{"formula": "CuGdZn2", "sg": "#63", "xc": "r²SCAN", "cell volume per atom [Å³/atom]": 17.5}
{"formula": "Be8InMg7S16", "sg": "#3", "xc": "r²SCANh", "cell volume per atom [Å³/atom]": 18.4}
{"formula": "As2GaNi7", "sg": "#139", "xc": "r²SCAN", "cell volume per atom [Å³/atom]": 12.3}
{"formula": "C4Ta3V", "sg": "#221", "xc": "HSE", "cell volume per atom [Å³/atom]": 10.5}
{"formula": "Co6PtRh", "sg": "#187", "xc": "r²SCAN", "cell volume per atom [Å³/atom]": 11.8}
{"formula": "Ag4Al4GeTe16Zn7", "sg": "#81", "xc": "HSEsol", "cell volume per atom [Å³/atom]": 29.4}
{"formula": "CdHg3SSeTe2", "sg": "#38", "xc": "HSE", "cell volume per atom [Å³/atom]": 31.3}
{"formula": "Ag3Pt", "sg": "#221", "case": "+2% uniaxial strain along [111]", "xc": "EAM (force field)", "cell volume per atom [Å³/atom]": 16.1}
{"formula": "AuNi8PdSn2", "sg": "#156", "xc": "GGA-PBEsol", "cell volume per atom [Å³/atom]": 12.8}
{"formula": "Se4SnTi", "sg": "#12", "xc": "rVV10", "cell volume per atom [Å³/atom]": 25.0}
{"formula": "La2Te5Yb2", "sg": "#62", "xc": "r²SCAN+rVV10", "cell volume per atom [Å³/atom]": 32.8}
{"formula": "Tb2InGe2", "sg": "P4/mbm", "measured": "volume = 22.50 Å³/atom (120 K, diffraction)", "xc": "r²SCAN", "cell volume per atom [Å³/atom]": 22.8}